Calculated properties

Hf2TiC3 (P-3m1) / DFT-PBEsol / single-crystal elastic constant C33 475.5 GPa / single-crystal elastic constant C44 195.9 GPa / intraband plasma frequency ωp (isotropic average) 3.585 eV / Drude ħω_p (ab-plane component) 3.525 eV / Drude ħω_p (c-axis component) 3.702 eV / product of resistivity and electron mean free path, averaged over directions 25.15 10⁻¹⁶ Ω m²
cubic antiperovskite K3BrO, on the lattice of K3AuO / DFT-PBE / calculated bandgap 0.87 eV
KZnP (P6_3/mmc) / r²SCAN+rVV10 / atomic volume 23.7 Å^3/atom [expt.: volume 24.48 Å³/atom (diffraction)]
SrInGaO4 (I-4) / DFT-HSE06 / calculated bandgap 3.78 eV
K3NbTe2S2 (Fmm2) / r²SCAN+rVV10 / net magnetic moment μ 0.00 μ_B/atom
Lu (lutetium) (P6_3/mmc) / PET-OMAD-S (machine-learned potential) / atomic volume 27.0 Å^3/atom [expt.: volume 29.69 Å³/atom (diffraction)]
NaEuGdF6 (P3) / DFT-PBE / calculated bandgap 0.06 eV
ordered PtGe0.5Si0.5Te (P-1) / r²SCAN+rVV10 / D_calc 9.88 g cm⁻³ / E_hull (compound itself excluded from the hull) 18 meV/atom / E_coh 4.88 eV atom⁻¹ / electronic DOS g(EF) 0.024 per eV per atom
HfTa3B8 (P6/mmm) / DFT-PBEsol / atomic volume 9.2 Å^3/atom
NbAs (P-6m2) / PBEsol+SOC / mean density of states in a window of roughly ±0.2 eV centred on EF 0.199 states/eV per atom / average vF 3.203 10⁵ m/s
ordered AlAs0.5Sb0.5 (P-4m2), -1% biaxial strain in the (001) plane / PET-OMat-S (machine-learned potential) (remark: without LO-TO splitting) / maximum zone-center phonon frequency (no LO-TO splitting) 354 cm^-1
Li3Ba4SiP2 (Pm) / DFT-r2SCAN / atomic volume 32.1 Å^3/atom
ordered In0.5Al0.5O (Pbca) / DFT-r2SCAN / D_calc 4.71 g cm⁻³ / E_hull (compound itself excluded from the hull) 192 meV/atom / E_coh 5.18 eV atom⁻¹
boric oxide-I / r²SCAN+rVV10 / calculated minimum direct energy gap 7.64 eV
SrZrO3 (strontium zirconium oxide) (R-3c) / GW (G0W0@r²SCAN) / calculated bandgap 5.87 eV
Ra2Pt2H (P-6m2) / DFT-r2SCAN / formation enthalpy -0.70 eV atom⁻¹
ordered Ge0.5Si0.5C (P-4m2), -1% uniaxial strain along [001] / vdW-DF-cx / calculated Eg (direct) 1.834 eV
Mg5Hg3 (P63/mcm) / PET-MAD corrected by r²SCAN / melting enthalpy normalized to the cold crystal's volume 0.73 kJ/cm³
ScAl3O3N2 (R3m) / DFT-PBE / D_calc 3.50 g cm⁻³ / E_hull (compound itself excluded from the hull) 34 meV/atom / E_coh 6.20 eV atom⁻¹
HfSCl (Pmmn) / DFT-r2SCAN / D_calc 6.01 g cm⁻³ / E_hull (compound itself excluded from the hull) 27 meV/atom / E_coh 5.41 eV atom⁻¹ / electronic DOS g(EF) 0.33 per eV per atom
La3Pd4Ga7 (Immm) / DFT-r2SCAN / D_calc 8.09 g cm⁻³ / E_hull (compound itself excluded from the hull) 78 meV/atom / E_coh 4.21 eV atom⁻¹ / electronic DOS g(EF) 0.51 per eV per atom
B1 rubidium hydride / DFT-HSE06 / calculated bandgap 3.90 eV [expt.: optical gap 4.91 eV (at an unstated temperature, by optical transmission)]
ordered CdSe0.5S0.5 (Cm) / vdW-DF-cx (remark: doubtful: it includes the strain energy of another functional's geometry) / ΔH_mix relative to CdSe (P63mc) and CdS (P63mc) 5.698 meV/atom
Pd6BeIn2 (P-62m) / DFT-r2SCAN / D_calc 10.54 g cm⁻³ / E_hull (compound itself excluded from the hull) 54 meV/atom / E_coh 4.18 eV atom⁻¹ / electronic DOS g(EF) 0.38 per eV per atom
Zr2TaWN2 (P4mm) / PET-OMat-S (machine-learned potential) / single-crystal elastic constant C44 41.74 GPa / Poisson's ratio from the Hill-averaged bulk and shear moduli 0.320 / longitudinal wave velocity of the polycrystalline aggregate 4.408 km s⁻¹ / transverse wave speed cT in a polycrystalline solid 2.270 km s⁻¹ / Debye temperature from elastic constants 308.9 K
LaMnO3 (lanthanum manganite) (Pnma) / r²SCAN+U+rVV10 / D_calc 6.69 g cm⁻³ / E_hull (compound itself excluded from the hull) -36 meV/atom / electronic DOS g(EF) 0.09 per eV per atom [expt.: density 6600 kg/m³ (298 K, from lattice constants)]
RbBF4 (rubidium tetrafluoroborate) (I-42m) / DFT-r2SCAN / εp of occupied Rb states -6.01 eV
BO2N, sheet, -1% uniaxial strain in its plane, at right angles to a shortest lattice vector / DFT-PBEsol / calculated bandgap 0.20 eV
Eu(PF6)Cl (R3m) / r²SCAN+rVV10 (remark: the magnetic order is undecided) / net magnetic moment μ 0.78 μ_B/atom
CoZr4N4 (P4/nmm) / DFT-r2SCAN (remark: the magnetic order is undecided) / maximum magnetic moment on an individual atom 1.77 μ_B / μ0M 0.18 T / absolute value of the spin polarization at EF 7 % / FM stabilisation energy against the most favourable competing order 1 meV per magnetic atom
Cu3PS4 (copper thiophosphate) (P-43m) / r²SCANh / formation enthalpy -0.22 eV atom⁻¹
Ra3Pd2PtHg3 (P-62m) / PBEsol with the coupling to phonons / electronic specific heat coefficient γ 9.55 mJ/(mol K²)